We ran r2SCAN+U on monoclinic MgCr₂Ge₄O₁₂ [C2] and found that its distance to the convex hull is 59 meV per atom and its crystallographic density D_x is 4.53 g/cm3.

We ran HSE06 on monoclinic BaMoF₇ [P2₁/m] and found that its ε_∞ is 2.50, its refractive index is 1.58, its birefringence magnitude is 0.034, its reflectance R (hν < E_g) is 0.051 and its high-frequency polarizability α_∞ is 10.3 Å³ per formula unit.

When antisite gallium on the lanthanum sublattice (Ga(La)) in orthorhombic La₂CuGaSe₅ [Cmc2₁] (Wyckoff position 4a (0, 0.12, 0)) is calculated with r2SCAN+rVV10 with HSE06 band edges (remark: further charges may be stable), the E_ZPL (hole capture, initial charge -1) is 1.07 eV, the lattice relaxation energy for hole capture by the -1 charge state is 0.66 eV, the mean phonon energy of the q → q + 1 hole-capture transition with q = -1 is 13 meV, the lower bound on the electron–phonon coupling strength (Huang–Rhys S) for hole capture at defect charge -1 is 50.4 and the classical energy barrier for hole capture by multiphonon emission at charge -1 is 0.06 eV.

When NiCu2Al3 [P4/mmm] is calculated with r²SCAN, the EFG tensor eigenvalue V_zz for Ni is 0.50 ×10²¹ V/m², the electric field gradient asymmetry η at the nickel nucleus is 0.00, the Ni quadrupolar coupling magnitude is 1.97 MHz, the position of the highest-frequency peak in the nickel NQR spectrum is 0.987 MHz, the EFG tensor eigenvalue V_zz for Cu is -0.57 ×10²¹ V/m² and the electric field gradient asymmetry η at the copper nucleus is 0.00.

We ran r²SCAN on monoclinic Rh₂PtSn₄ [C2/m] and found that its atomic volume is 20.4 A^3/atom.

When triclinic La₅NiRe₃O₁₆ [P1̄] is calculated with HSE06, the theoretical VBM–CBM gap is 1.44 eV.

When scheelite-type LuVO4 [I41/a] (-1.2% biaxial strain in the (110) plane) is calculated with TPSSh, the theoretical minimum direct band gap is 3.503 eV. In experiments on unstrained LuVO4 (I41/amd), the band gap is 3.8 eV (single crystal).

We ran r²SCAN on NbMoCo6 [P-6m2] and found that its μ_0M is 0.37 T and its spin polarisation P(E_F) is -47 %.

We ran HSE06 on orthorhombic C₈H₇N₃S₂ [P2₁2₁2₁] and found that its theoretical minimum direct band gap is 2.89 eV and its theoretical E_g (with SOC) is 2.87 eV.

When rhombohedral BaSrIr(0001) [R3̄m] is calculated with r2SCAN+rVV10, the surface energy is 0.52 J/m2.

When stannite-type copper magnesium tin sulfide is calculated with derived from AMSET without the carriers' screening of phonons (r2SCAN's bands fitted to HSE06's, with spin-orbit coupling), and from the phonons' Boltzmann equation (r2SCAN+rVV10), the dimensionless figure of merit at 600 K, optimised over electron concentration, with the phonon thermal conductivity scaled from 300 K is 0.121.

When amorphous C40H38Si22 at 1.772 g/cm³ is calculated with r2SCAN+rVV10 (remark: a learned potential made the glass), the pressure P is -1.9 GPa.

When monoclinic NbTe2 [C2/m] (+1.5% biaxial strain in the (010) plane) is calculated with r²SCAN, the cell length a is 15.28 angstrom, the cell length b is 3.670 angstrom, the lattice parameter c is 9.750 angstrom, the crystallographic density D_x is 6.828 g/cm3, the mean NN distance is 2.754 angstrom and the shortest Te–neighbor distance in the first coordination shell is 2.682 angstrom. Measurements on NbTe2 (distorted 1T (1T') monoclinic, C2/m) find a = 19.39, b = 3.642, c = 9.375 Å (300 K, X-ray diffraction, on the paper's own axes). Measurements on unstrained NbTe2 (C2/m) find a density of 7.6 g/cm³.

When tetragonal Ca₃Hg₂(210) [P4/mbm] is calculated with r²SCAN, the work function φ is 2.85 eV.

We ran r2SCAN with HSE06 band edges on the silicon vacancy (V(Si)) in hexagonal SrSnSi₃O₉ [P6̄c2] and found that its double donor level (2+/+) above E_v is 1.27 eV, its double donor level (2+/+) below E_c is 4.46 eV, its donor level (+/0) above E_v is 1.62 eV, its donor level (+/0) below E_c is 4.11 eV, its acceptor level (0/-) above E_v is 2.67 eV and its acceptor level (0/-) below E_c is 3.06 eV.

When Zr3TiO8 [P-43m] (-0.8% biaxial strain in the (001) plane) is calculated with PBEsol, the theoretical minimum direct band gap is 3.469 eV.

We ran HSE06 (on a learned potential's structures, which DFT didn't relax again where its forces were small, with any size correction from that potential's own relaxations, and in HSE06's lattice) on monoclinic Li₂Ba₂CeO₅ [C2/m] and found that its HSE06-calculated migration energy E_m of H_i along the easiest route is 0.497 eV.

When hexagonal PtNi₇ [P6̄m2] is calculated with HISS, the average DOS within approximately ±0.2 eV of the Fermi level is 0.205 states/eV per atom, the spin polarization around the Fermi energy is -4.78 % and the largest atomic spin magnetic moment is 0.974 μ_B.

We ran r2SCAN+rVV10 on Rb2PuI6 [P-1] and found that its m*_h,b is 0.63 mₑ.

When orthorhombic C₇H₆BrNO [P2₁2₁2₁] is calculated with r2SCAN+rVV10, the n-type DOS effective mass is 9.2 mₑ, the electron effective density of states (Nc) at 300 K is 7e+20 cm^-3, the energy separation to the next conduction band is 0.00 eV, the hole effective mass is 2.2 mₑ, the hole density-of-states effective mass is 3.5 mₑ and the valence-band effective DOS at 300 K is 1.6e+20 cm^-3.

We ran GW (G0W0@r2SCAN) on C4H16Cl6N2Pt [Immm] (-2.4% uniaxial strain along [100], other dimensions held) and found that its theoretical VBM–CBM gap is 4.95 eV.

We ran r²SCAN on andalusite-type Al₂GeO₅ and found that its total magnetic moment per atom is 0.00 μB/atom.

When orthorhombic V₂Cr₃Si₃ [Ibam] is calculated with r²SCAN, the EFG tensor eigenvalue V_zz for V is -1.69 ×10²¹ V/m², the electric field gradient asymmetry η at the vanadium nucleus is 0.58, the V quadrupolar coupling magnitude is 2.12 MHz and the position of the highest-frequency peak in the vanadium NQR spectrum is 0.438 MHz.

We ran r²SCAN on hexagonal Zr₃Ru₂IrGa₃ [P6̄2m] and found that its λ at the reflectance dip is 680 nm and its reflectance R(λ_dip) is 43 %.